MACE-MPA-0 (machine-learned potential) gives α-Sn (-1.5% biaxial strain in the (001) plane) (remark: without LO-TO splitting) a top optical phonon of 161 cm⁻¹. In the lab, Sn (diamond cubic (alpha-Sn), Fd-3m) shows a highest zone-centre phonon of 198 cm⁻¹ (film, 300 K, Raman spectroscopy).
PET-OMAD-S (machine-learned potential) predicts that C1 N1 Na1 S1 (R3m, rhombohedral) (remark: without LO-TO splitting) has a top optical phonon of 2049 cm⁻¹.
DFT (PBEsol) predicts that 6H-SiC (remark: without LO-TO splitting) has a top optical phonon of 931 cm⁻¹. As measured, SiC (3C (zinc blende), F-43m) has a highest zone-centre phonon of 797.5 cm⁻¹ (292 K, FTIR reflectance).
MACE-MPA-0 (machine-learned potential) predicts that Al1 Ni1 Ru1 (P3m1, trigonal) (on the lattice of NiCuAl) (remark: without LO-TO splitting) has a top optical phonon of 376 cm⁻¹.
DFT (PBEsol) predicts that hexagonal diamond Si (remark: without LO-TO splitting) has a top optical phonon of 503 cm⁻¹. Measurements on it find a highest zone-centre phonon of 516 cm⁻¹ (4-layer polytype, powder, Raman at room temperature).
DFT (PBEsol) gives chalcopyrite-type LiPN2 (at 5 GPa) (remark: without LO-TO splitting) a top optical phonon of 1053 cm⁻¹.
PET-OMat-S (machine-learned potential) gives Cd1 Pd1 Sn4 Y2 (P4/mmm, tetragonal) (remark: without LO-TO splitting) a top optical phonon of 187 cm⁻¹.
DFT (r2SCAN) predicts that Ca2 O6 Sr1 (I4/mmm, tetragonal) (remark: without LO-TO splitting) has a top optical phonon of 946 cm⁻¹.
PET-OMat-S (machine-learned potential) gives Ti2PtAl (I4/mmm) (remark: without LO-TO splitting) a top optical phonon of 333 cm⁻¹.
DFT (PBEsol) gives C14 SrMg2 (remark: without LO-TO splitting) a top optical phonon of 244 cm⁻¹.
DFT (PBEsol) predicts that wurtzite ZnO (P63mc, hexagonal) (+1.6% biaxial strain in the (0001) plane) (remark: without LO-TO splitting) has a top optical phonon of 517 cm⁻¹. When unstrained ZnO (P63mc) is measured, the highest zone-centre phonon is 551.7 cm⁻¹ (single crystal, 10 K, inelastic neutron scattering).
DFT (PBEsol) gives zinc-blende CuBr (at 1.5 GPa) (remark: without LO-TO splitting) a top optical phonon of 157 cm⁻¹. As measured, CuBr (F-43m) at ambient pressure has a highest zone-centre phonon of 138 cm⁻¹ (single crystal, 80 K, Raman).
DFT (PBE) gives B1 TaC (remark: without LO-TO splitting) a top optical phonon of 539 cm⁻¹.
PET-OMAD-S (machine-learned potential) predicts that As2 O6 Pb1 (P-31m, trigonal) (on the lattice of PbSb2O6) (remark: without LO-TO splitting) has a top optical phonon of 640 cm⁻¹.
DFT (PBEsol) gives ordered Ga0.5Al0.5P0.5Sb0.5 (Pmm2, orthorhombic) (remark: without LO-TO splitting) a top optical phonon of 398 cm⁻¹.
PET-OMAD-S (machine-learned potential) predicts that AlBP2 (P-4m2) (remark: without LO-TO splitting) has a top optical phonon of 654 cm⁻¹.